Formula, Symmetry, Functional, Remark, Result, lab value
Cd2GeS4, I-4, HSEsol, -, volume 23.1 Å³ per atom, -
HfTa₂C₃, P-3m1, PBEsol, -, C33 563.8 GPa; C44 259.7 GPa; ħω_p (directional average) 6.205 eV; unscreened plasma energy in the basal plane 6.265 eV; free-carrier plasma energy in the c direction 6.084 eV; orientationally averaged ρλ figure of merit 10.44 10⁻¹⁶ Ω m², -
SbBN₂, P-4m2, PBE, doubtful: it relaxed to a cell whose proportions differ from the given one's by over 8%, N(E) within ~0.2 eV of EF 0.547 states/eV per atom; mean Fermi speed 3.918 10⁵ m/s, -
VCo₃, P6₃/mmc, r²SCAN, -, crystallographic density Dx 8.71 g/cm3; energy above the convex hull of competing phases 35 meV atom⁻¹; cohesion energy 4.76 eV atom⁻¹; density of states at the Fermi energy 0.73 per eV per atom, -
B1 barium telluride, -, PBEsol, -, cell parameter a 6.943 Å; crystallographic density Dx 5.258 g/cm3; mean nearest-neighbour (NN) spacing 3.471 Å, "a = 6.99 Å (powder, X-ray diffraction), density = 5.13 g/cm³ (298 K)"
KNa2Au3Se3, P21/m, r²SCAN+rVV10, -, heat of formation -0.71 eV atom⁻¹, -
CsCl-type lithium auride, Pm-3m, r²SCAN, -, magnetic moment per atom 0.00 μB/atom, -
TiMoN, I-4m2, r²SCAN, -, volume 11.9 Å³ per atom, -